Computed values

Compound & Symmetry & System & measured & Functional & Remark & Result \\
\hline
Ga$_2$IrNiCa & I$\bar{4}$m2 & - & - & DFT (r2SCAN) & - & DOS(E$_F$) (with SOC) 0.44 per eV per atom \\
Pb$_4$Th$_5$ & P6$_3$/mcm & - & - & DFT (r2SCAN) & - & incompressibility 76 GPa \\
Fe6AlGe & P4/mmm & (112) surface & - & DFT (r2SCAN) & - & electron work function 4.68 eV \\
SnZnBa$_2$S$_5$ & Cmc2$_1$ & temperature: 600 K & - & r2SCAN+rVV10 & - & κ$_L$ along a 1.2 W m-1 K-1; b-axis lattice thermal conductivity 0.60 W m-1 K-1; lattice thermal conductivity κ$_l$ in the c direction 0.74 W m-1 K-1 \\
Mo$_3$Ta$_2$ & I4/mmm & using the W$_2$Mo$_3$ cell parameters & unstrained Mo0.6Ta0.4 (alloy, Im-3m): resistivity = 21.2 μΩ cm (273 K, dc four-probe) & DFT (r2SCAN) & - & lowest zone-center optical phonon frequency (negative if imaginary) 96.94 1/cm; phonon resistivity ρ$_{ph}$ perpendicular to c at room temperature 4.564 μΩ cm; ρ$_{ph}$(300 K) along c 5.631 μΩ cm; electron-phonon coupling strength λ 0.300; conduction-electron mean free path at room temperature 17.60 nm \\
Ag$_3$Pd$_2$La$_3$ & Cmcm & - & - & DFT (r2SCAN) & - & unscreened free-electron (Drude) plasma energy 2.81 eV; unscreened plasma energy (minimum over polarisation directions) 2.08 eV; energy of the lowest-lying plasmon 10.44 eV; −ε$_1$/ε$_2$ at 633 nm 0.13; solar absorptance α$_s$ (opaque) 44 %; fraction of daylight transmitted by a 10-nm-thick film 34 % \\
CaTi$_3$B$_4$O$_{12}$ & C2 & - & - & r2SCAN+U & - & mean Bader charge on calcium atoms 1.66 e; mean Bader charge on titanium atoms 2.25 e; mean Bader charge on boron atoms 2.43 e; mean Bader charge on oxygen atoms -1.51 e \\
Ga$_3$Ni$_2$Eu & Cmcm & - & - & DFT (r2SCAN) & - & incompressibility 100 GPa \\
AlFe$_6$V$_5$ & Immm & - & - & DFT (r2SCAN) & - & V 3d partial density of states at the Fermi level per eV per V atom 0.65; Fe 3d partial density of states at the Fermi level per eV per Fe atom 1.06; Al 3p partial density of states at the Fermi level per eV per Al atom 0.22 \\
Ga$_2$InSb$_3$ & I$\bar{4}$m2 & - & - & DFT (PBEsol) & - & average volume per atom 30.5 Å^3/atom \\
PtV$_6$Sb & Pm$\bar{3}$ & - & - & DFT (r2SCAN) & - & enthalpy of formation -0.32 eV per atom \\
RuLaMg & P$\bar{6}$2m & (10$\bar{1}$0) surface, 6.3 Å thin film & - & DFT (r2SCAN) & - & γ$_{surf}$ 0.84 J m-2 \\
IrGaMnO$_6$ & C2/c & - & - & r2SCAN+U & - & vibrational free energy F$_{vib}$ at T = 50 K 72 meV atom⁻¹; vibrational free energy F$_{vib}$ at T = 100 K 71 meV atom⁻¹; vibrational free energy F$_{vib}$ at T = 200 K 63 meV atom⁻¹; vibrational free energy F$_{vib}$ at T = 298 K 49 meV atom⁻¹; vibrational free energy F$_{vib}$ at T = 600 K -28 meV atom⁻¹; vibrational free energy F$_{vib}$ at T = 1000 K -186 meV atom⁻¹ \\
AuBa$_5$ & Cm & - & - & DFT (r2SCAN) & - & Ba 5d partial density of states at the Fermi level per eV per Ba atom 0.48; Au 5d partial density of states at the Fermi level per eV per Au atom 0.012 \\
InBi$_3$O$_6$ & R$\bar{3}$ & N dopant on an O site, 18f (0.06, 0.2, 0.39), growth conditions giving the lowest defect formation energy & - & r2SCAN with HSE06 band edges & further charges may be stable & defect formation energy of the +2 charge state for E$_F$ at the valence band edge 1.61 eV; defect formation energy of the +1 charge state for E$_F$ at the valence band edge 2.37 eV; defect formation energy of the -1 charge state for E$_F$ at the valence band edge 4.25 eV \\
SrCu6Sb4 & P-6 & - & - & DFT (r2SCAN) & - & Drude plasma energy ħΩ_p 3.82 eV; root-mean-square Fermi velocity 5.22 ×10⁵ m/s; resistivity–mean free path product (ρλ) 19.1 ×10⁻¹⁶ Ω m²; lowest free-carrier plasma energy 3.67 eV; Drude plasma energy (maximum over directions) 4.11 eV; ρλ product along the best axis 16.4 ×10⁻¹⁶ Ω m² \\
Ga$_9$Ir$_2$La & P6/mmm & - & - & DFT (r2SCAN) & - & DOS(E$_F$) (with SOC) 0.21 per eV per atom \\
Ru$_3$YB$_2$ & P6/mmm & - & - & DFT (r2SCAN) & - & interband part of Im ε(ω) at a photon energy of 3 eV 16; interband part of Im ε(ω) at a photon energy of 5 eV 7.9 \\
Mo$_2$La$_4$O$_{11}$ & P4$_2$/n & - & - & DFT (r2SCAN) & - & total magnetic moment per atom 0.00 μB per atom \\
magnesium monosulfide & R3m & (11$\bar{2}$0) surface, terminated by MgS over MgS & - & DFT (r2SCAN) & - & occupied surface-state energy relative to the VBM 0.21 eV; half the trace of the surface stress tensor (tensile positive) 0.1 N/m \\
skutterudite Ru$_4$LaP$_{12}$ & - & - & - & r2SCAN+DMFT at 600 K with a fixed double counting & - & magnetic-ion PDOS normalized to the total DOS at the poorer DMFT gap edge (0 when the gap is absent or determined by a wide band) 0.00 % \\
Ni$_3$Cs$_2$S$_4$ & P6$_3$/mmc & self-trapped electron polaron & - & r2SCAN+rVV10 & no self-trapped carrier was found & self-trapping energy E$_{ST}$ 0.00 eV \\
Hf$_2$N$_2$Se & P6$_3$/mmc & - & - & DFT (r2SCAN) & - & vibrational free energy F$_{vib}$ at T = 50 K 58 meV atom⁻¹; vibrational free energy F$_{vib}$ at T = 100 K 55 meV atom⁻¹; vibrational free energy F$_{vib}$ at T = 200 K 43 meV atom⁻¹; vibrational free energy F$_{vib}$ at T = 298 K 22 meV atom⁻¹; vibrational free energy F$_{vib}$ at T = 600 K -79 meV atom⁻¹; vibrational free energy F$_{vib}$ at T = 1000 K -269 meV atom⁻¹ \\
Sn$_2$AlLa$_2$ & Immm & - & - & DFT (r2SCAN) & - & total spin magnetic moment with spin-orbit coupling 0.59 μB per formula unit \\